DFT results

GGA-PBEsol run on neptunium dodecaboride in Fm-3m finished: average volume per atom = 7.8 Å3/atom
GGA-PBEsol run on indium gallium phosphide (InGa5P6) in R3 finished: average volume per atom = 20.9 Å3/atom
GGA-PBEsol run on ZrRu2Sn in Fm-3m, -1% biaxial strain in the (001) plane finished: average volume per atom = 16.2 Å3/atom
r²SCAN run on niobium cobalt silicide (Nb2Co4Si3) in P-3m1 finished: average volume per atom = 12.7 Å3/atom
r²SCAN run on KNaCmNbO5 in P4/nmm finished: average volume per atom = 14.9 Å3/atom
rev-vdW-DF2 run on RuS4 in C2/c finished: average volume per atom = 21.5 Å3/atom
GGA-PBEsol run on columbite calcium metaniobate finished: average volume per atom = 12.4 Å3/atom; vs experiment: volume 12.41 Å³/atom (diffraction)
r²SCAN run on La4CoNi in P21/m finished: average volume per atom = 29.2 Å3/atom
r²SCAN run on CaTiRhAgBi3 in Pmm2 finished: average volume per atom = 24.3 Å3/atom
MS-B86bl run on HfPtNiZn in F-43m, -1% biaxial strain in the (111) plane finished: average volume per atom = 14.8 Å3/atom
HSE06+D3 run on InSbS4 in P2/m, ε_[010] = -1.5%, uniaxial finished: average volume per atom = 23.2 Å3/atom
GGA-PBEsol run on lanthanum manganese zinc nitride (La2MnZnN) in P4/mmm finished: average volume per atom = 20.0 Å3/atom
r²SCAN run on Ba-Sr compound Ba6Sr in R-3m finished: average volume per atom = 64.6 Å3/atom
r²SCAN+D3(BJ) run on magnesium mercury zinc telluride (Mg2HgZnTe4) in Pmm2 finished: average volume per atom = 32.2 Å3/atom
r²SCAN run on HfNb4Mo5 in P4/mmm finished: average volume per atom = 16.9 Å3/atom
r²SCAN+rVV10 run on rubidium barium thorium selenide (Rb2BaThSe4) in P2/m finished: average volume per atom = 35.1 Å3/atom
r²SCAN+rVV10 run on calcium phosphide in C2/m finished: average volume per atom = 26.9 Å3/atom
r²SCAN run on Sc-Bi compound Sc2Bi in I4/mmm finished: average volume per atom = 24.9 Å3/atom
HSE run on yttrium germanide (YGe3) in Cmcm, ε_biax = +2% in the (100) plane finished: average volume per atom = 21.0 Å3/atom
r²SCAN run on Mo2Si2C in P63/mmc finished: average volume per atom = 13.9 Å3/atom
rev-vdW-DF2 run on Pb2Sb2S3Po2 in P-3m1 finished: average volume per atom = 29.1 Å3/atom
r²SCAN+rVV10 run on C9H10NO12Tb in P-1 finished: average volume per atom = 9.8 Å3/atom
r²SCAN+rVV10 run on Ti-Cr compound TiCr2 in Fd-3m finished: average volume per atom = 13.1 Å3/atom; vs experiment: TiCr2 (P63/mmc): volume 14.05 Å³/atom (diffraction)
r²SCAN run on scheelite-type CsRuO4 in I41/a finished: average volume per atom = 20.9 Å3/atom